DFT results

crystal & symmetry & case & observed & theory & result \\
\hline
ordered Hf0.5Zr0.25Ti0.25SSe & C2/m, no. 12 & - & - & r²SCAN+D3(BJ)-ATM & calculated smallest direct gap 0.473 eV \\
CsRbTe & P42/mmc & - & - & DFT-r2SCAN & calculated smallest direct gap 2.179 eV \\
double perovskite Ba2CdTeO6 & - & - & Ba2CdTeO6 (I4/m): band gap = 3.3 eV (powder, diffuse reflectance) & LDA (VWN) & calculated smallest direct gap 1.079 eV \\
GeSi2 & P-3m1 & +1% biaxial strain in the (0001) plane & - & DFT-HSE06 & calculated smallest direct gap 1.679 eV \\
Li3SbS4 & P-43m & +1% biaxial strain in the (001) plane & - & HISS & calculated smallest direct gap 2.949 eV \\
Ag1 Al1 Se4 Ti1 & I-4, no. 82 & same cell size and shape as AgAlSnSe4 & - & DFT-HSE06 & calculated smallest direct gap 2.350 eV; hole mass (harmonic mean over directions) 1.116 m_e \\
F6 Mg1 Pb1 & R-3, no. 148 & - & - & QSGW & calculated smallest direct gap 9.165 eV \\
Au1 Br1 I3 Sc1 & P1, no. 1 & - & - & DFT-HSE06 & calculated smallest direct gap 3.368 eV \\
Al3 As6 Ga1 In2 & P-4m2, no. 115 & same cell size and shape as In2GaAl3Sb6 & - & M06-2X & calculated smallest direct gap 1.988 eV \\
YLuAl2O6 & P4/mmm & - & - & OFR2 & calculated smallest direct gap 3.312 eV \\
As2 Li3 Y1 & P-3m1, no. 164 & - & - & CAM-B3LYP & calculated smallest direct gap 4.410 eV \\
ordered ZnS0.25Se0.5Te0.25 & I-42m, no. 121 & - & - & DFT-HSE06 & calculated smallest direct gap 2.338 eV; hole mass (harmonic mean over directions) 0.358 m_e \\